{"compound": "Li₃As", "space_group": "P6₃/mmc", "method": "PBEsol", "shear modulus [GPa]": 32, "Young's modulus [GPa]": 73}
{"compound": "Na₂Ag₃MgTe₄", "space_group": "P-3m1", "method": "r²SCAN", "shear modulus [GPa]": 9, "Young's modulus [GPa]": 26}
{"compound": "Ti₄InSn", "space_group": "C2/m", "method": "r²SCAN", "shear modulus [GPa]": 66.0, "Young's modulus [GPa]": 167, "Poisson ratio": 0.26, "density [g/cm³]": 6.43, "hydrostatic bulk modulus [GPa]": 118, "universal anisotropy index": 1.3}
{"compound": "Ba₂AgAu", "space_group": "P2₁/m", "method": "r²SCAN", "shear modulus [GPa]": 12.5, "Young's modulus [GPa]": 32.6, "Poisson ratio": 0.31, "density [g/cm³]": 6.91, "hydrostatic bulk modulus [GPa]": 28.3, "universal anisotropy index": 0.22}
{"compound": "BaPt2Al9", "space_group": "I41/amd", "method": "r²SCAN", "shear modulus [GPa]": 52.4, "Young's modulus [GPa]": 132, "Poisson ratio": 0.26, "density [g/cm³]": 6.02, "hydrostatic bulk modulus [GPa]": 90.1, "universal anisotropy index": 0.57}
{"compound": "Zr₃Nb₂Ga₃", "space_group": "P6₃/mcm", "method": "r²SCAN", "shear modulus [GPa]": 81, "Young's modulus [GPa]": 202}
{"compound": "BaCa₂LaCu", "space_group": "P4/mmm", "method": "r²SCAN", "shear modulus [GPa]": 12.9, "Young's modulus [GPa]": 32.5, "Poisson ratio": 0.26, "density [g/cm³]": 3.52, "hydrostatic bulk modulus [GPa]": 22.8, "universal anisotropy index": 0.33}
{"compound": "C21H15BiO6", "space_group": "R3", "method": "r2SCAN+rVV10", "shear modulus [GPa]": 7.1, "Young's modulus [GPa]": 18.5, "Poisson ratio": 0.30, "density [g/cm³]": 2.26, "hydrostatic bulk modulus [GPa]": 15.1, "universal anisotropy index": 2.0}
{"compound": "Na₂ZrS₃", "space_group": "C2/m", "method": "r2SCAN+rVV10", "shear modulus [GPa]": 33, "Young's modulus [GPa]": 82}
{"compound": "BaEr₂CuO₅", "space_group": "Pnma", "method": "r²SCAN", "shear modulus [GPa]": 76.2, "Young's modulus [GPa]": 194, "Poisson ratio": 0.27, "density [g/cm³]": 8.53, "hydrostatic bulk modulus [GPa]": 139, "universal anisotropy index": 0.38}
{"compound": "Ba₂Pd", "space_group": "P-3m1", "method": "r²SCAN", "shear modulus [GPa]": 6, "Young's modulus [GPa]": 15}
{"compound": "tetragonal PtO", "method": "PBEsol", "shear modulus [GPa]": 41, "Young's modulus [GPa]": 115}
{"compound": "ErAlGe", "space_group": "Cmcm", "method": "r²SCAN", "shear modulus [GPa]": 63.6, "Young's modulus [GPa]": 155, "Poisson ratio": 0.22, "density [g/cm³]": 7.51, "hydrostatic bulk modulus [GPa]": 91.5, "universal anisotropy index": 0.32}
{"compound": "Si₁₃As₉", "space_group": "P2/m", "method": "r²SCAN", "shear modulus [GPa]": 18, "Young's modulus [GPa]": 41}
{"compound": "cristobalite-like BPO₄", "method": "r²SCAN", "shear modulus [GPa]": 66.1, "Young's modulus [GPa]": 148, "Poisson ratio": 0.12, "density [g/cm³]": 2.79, "hydrostatic bulk modulus [GPa]": 59.6, "universal anisotropy index": 0.74, "measured": "density = 2.804 g/cm³ (tetragonal, X-ray density, grown by chemical transport), bulk modulus = 56 GPa (powder, high-pressure X-ray diffraction)"}
{"compound": "P₂S₇", "space_group": "P2₁/c", "method": "r2SCAN+rVV10", "shear modulus [GPa]": 6.9, "Young's modulus [GPa]": 17.5, "Poisson ratio": 0.27, "density [g/cm³]": 2.16, "hydrostatic bulk modulus [GPa]": 12.1, "universal anisotropy index": 2.3}